Within HSE, CuCd2Se2I (space group P3m1) is found to have a theoretical VBM–CBM gap of 1.37 eV.
Li2EuYF8 (space group I-4) was studied in HSE, where its theoretical VBM–CBM gap equals 5.43 eV.
Within HSE12s+SOC, W2Ru3Al (space group P4/mmm) is found to have a theoretical VBM–CBM gap of 0.00 eV.
Within HSE, Bi2MgNiO6 (space group P2_1/c) is found to have a theoretical VBM–CBM gap of 0.61 eV.
Within HSE, K2Ni(CO3)2 (space group R-3m) is found to have a theoretical VBM–CBM gap of 4.61 eV.
Within HSE, Zn2Cr3O8 (space group P-1) is found to have a theoretical VBM–CBM gap of 1.93 eV.
zircon-type scandium vanadate was studied in GW (G0W0 from r2SCAN), where its theoretical VBM–CBM gap equals 4.68 eV. As measured, ScVO4 (I41/amd) has an optical gap of 3.49 eV (77 K, lowest band of the luminescence excitation spectrum).
KPdTl (space group P2_1/m) was studied in HSE, where its theoretical VBM–CBM gap equals 0.00 eV.
Ca2PdSn(SO4)6 (space group R3) was studied in r2SCANh, where its theoretical VBM–CBM gap equals 2.57 eV.
Within HSE, MgZrTeO6 (space group P-31c) is found to have a theoretical VBM–CBM gap of 4.75 eV.
CuInHfS3 (space group Cmcm) was studied in HSE, where its theoretical VBM–CBM gap equals 1.47 eV.
Within GGA-PBEsol, Cd2Zn3Al (space group R-3m) (lattice fixed to that of Mg2Zn3Al) is found to have a theoretical VBM–CBM gap of 0.00 eV.
PdTe2 (palladium ditelluride) (space group Cmc2_1) was studied in HSE, where its theoretical VBM–CBM gap equals 0.00 eV. In the lab, PdTe2 (C6, P-3m1) shows a band gap of 0 eV (a metal, no gap).
Within HSE, Na3La2(BO3)3 (space group Amm2) is found to have a theoretical VBM–CBM gap of 5.49 eV.
LaAgTe2 (space group P21/c) was studied in r2SCAN+rVV10, where its theoretical VBM–CBM gap equals 0.97 eV.
Within HSE, Rb5Co2O4 (space group P-1) is found to have a theoretical VBM–CBM gap of 2.64 eV.